Computed values

| Formula | Symmetry | System | Theory | Result | expt. |
|---|---|---|---|---|---|
| Pd7Cu4Ag | C2/m, No. 12 | - | r²SCAN | interband imaginary permittivity ε″ at 3 eV 11; interband imaginary permittivity ε″ at 5 eV 5.6 | - |
| KIn2AlCl6 | P-3m1 | - | HSE | theoretical minimum direct band gap 4.52 eV; theoretical Eg (with SOC) 4.49 eV | - |
| LaPt2Zn | Pmmn, No. 59 | - | r²SCAN | bulk resistivity times mean free path along the axis where the product is largest 87.8 ×10⁻¹⁶ Ω m² | - |
| wolframite-type GaTaO4 | P2/c | - | GGA-PBEsol | lattice parameter a 4.598 Å; unit-cell parameter b 5.575 Å; c lattice constant 4.966 Å | a = 4.592, b = 5.569, c = 4.965 Å (powder, Rietveld refinement, on the paper's own axes) |
| La4HfIr3O14 | R-3m | - | r²SCAN | bulk modulus B 192 GPa | - |
| Y2Sc2Si2O | I4/mmm | - | r²SCAN | lightness (L*) 74; redness (a*) -5; CIELAB b* 8; chroma C* 10 | - |
| Ca2MgPd2(010) surface | Immm, No. 71 | 11.7 Å film | GGA-PBEsol | E_surf 1.10 J m⁻² | - |
| Sr3Mg2Zn9 | Immm | - | r²SCAN | mean Bader basin volume V_Bader of Sr 19.3 Å3; mean Bader basin volume V_Bader of Mg 8.0 Å3; mean Bader basin volume V_Bader of Zn 24.4 Å3 | - |
| KNa3Br4 | Cmmm, No. 65 | - | r²SCAN+rVV10 | formation energy -1.83 eV per atom | - |
| Au2UI8 | P-1, No. 2 | - | r²SCAN+rVV10 | N_5d(EF) of Au in states/(eV·Au atom) 0.11; N_6d(EF) of U in states/(eV·U atom) 0.004; N_5f(EF) of U in states/(eV·U atom) 0.037; N_5p(EF) of I in states/(eV·I atom) 0.091 | - |
| Cu2InAlTe4 | I-42m, No. 121 | - | r²SCAN+rVV10 | Cu 3d PDOS per atom integrated over occupied states 9.8; centroid of the occupied Cu 3d PDOS (E_VBM = 0) -2.20 eV; In 5s PDOS per atom integrated over occupied states 1.2; centroid of the occupied In 5s PDOS (E_VBM = 0) -6.44 eV; In 5p PDOS per atom integrated over occupied states 1.7; Al 3p PDOS per atom integrated over occupied states 1.8 | - |
| Sr2MgSbO6 | Fm-3m, No. 225 | - | r²SCAN | N_4d(EF) of Sr in states/(eV·Sr atom) 0.039; N_5s(EF) of Sb in states/(eV·Sb atom) 0.00; N_5p(EF) of Sb in states/(eV·Sb atom) 0.008; N_2p(EF) of O in states/(eV·O atom) 0.64 | - |